Computed values

manganese niobium oxide MnNbO4 (I41md, tetragonal), transition: Curie
functional: r2SCAN fit to orders, mean field
mean-field Curie temperature by the fit to orders: 157 K

LiMnVO4 (Cmcm), gap: HSE06, wavelength: 589, thickness: 500
functional: an independent-particle absorption spectrum (r2SCAN+U, shifted to HSE06's gap)
Abbe number: 15.7

C3H4OSe (P-1)
functional: r2SCAN+rVV10
volume: 11.9 Å³ per atom

strontium scandate (Fd-3m, cubic)
functional: r2SCAN meta-GGA
volume: 14.2 Å³ per atom

α-stannous selenide (Pnma, orthorhombic), 2D sheet, number of layers: 3
functional: DFT-LDA
surface ionization energy: 4.69 eV
lab value: SnSe (orthorhombic (GeS-type, Pnma)): surface ionisation energy = 4.92 eV ((100) face, XPS secondary cut-off)

B2O6SiZn (R-3, rhombohedral)
functional: HSE06 hybrid DFT
remark: without LO-TO splitting
top optical phonon: 1283 cm⁻¹

cadmium copper phosphide CdCuP (P63/mmc, hexagonal)
functional: PET-OMat-S (machine-learned potential)
lowest optical phonon at the zone centre (negative if imaginary): -53.32 cm⁻¹

titanium ruthenium oxide TiRu3O8 (C2/m, monoclinic), -3% [001] uniaxial strain, lateral dimensions fixed
functional: DFT-LDA
density of states within about 0.4 eV of the Fermi level: 0.665 states/eV per atom
energy relative to the unstrained cell: 9.555 meV/atom
uniaxial stress, positive in tension: -9.437 GPa

RhAgCu2 intermetallic (P3m1, trigonal)
functional: r2SCAN meta-GGA
lowest optical phonon at the zone centre (negative if imaginary): 58.55 cm⁻¹

SrAs3 (C2/m)
functional: r2SCAN meta-GGA
density: 5.09 g/cm³
energy above competing phases: -40 meV/atom
cohesive energy: 3.33 eV/atom
states at Fermi level: 0.05 per eV per atom

barium aluminum hydride BaAl2H2 (P-3m1, trigonal)
functional: r2SCAN meta-GGA
density: 3.43 g/cm³
energy above competing phases: -5 meV/atom
cohesive energy: 3.21 eV/atom
states at Fermi level: 0.05 per eV per atom

Cr3O5 (P-1)
functional: r2SCAN+U
largest atomic moment: 2.32 μB
magnetisation: 0.00 T
lead of parallel spins over the best other order: -6.6 meV per magnetic atom

LiGa (Fd-3m), -2% biaxial strain in the (001) plane
functional: MACE-MPA-0 (machine-learned potential)
lowest optical phonon at the zone centre (negative if imaginary): 149.3 cm⁻¹

beryllium aluminum boride BeAlB (F-43m, cubic)
functional: r2SCAN+rVV10
density: 2.57 g/cm³
energy above competing phases: -34 meV/atom
cohesive energy: 4.73 eV/atom

Rh2IrZnAl2 intermetallic (P-3m1, trigonal)
functional: r2SCAN meta-GGA
phonon-limited resistivity at 300 K along the best direction in r2SCAN: 2.57 μΩ cm
ratio of the highest to the lowest resistivity by direction in r2SCAN: 1.57
phonon-limited resistivity at 77 K by Ziman's formula in r2SCAN: 0.38 μΩ cm
rise of the phonon-limited resistivity with temperature at 300 K in r2SCAN: 0.38 % per K
Drude lifetime of the electrons at 300 K: 58.0 fs
plasma energy in r2SCAN: 5.36 eV

ordered Mg0.5Zn0.5O (P3m1, trigonal), +2% equibiaxial strain in (0001)
functional: GGA-PBEsol
strain normal to the (0001) plane: -2.722 %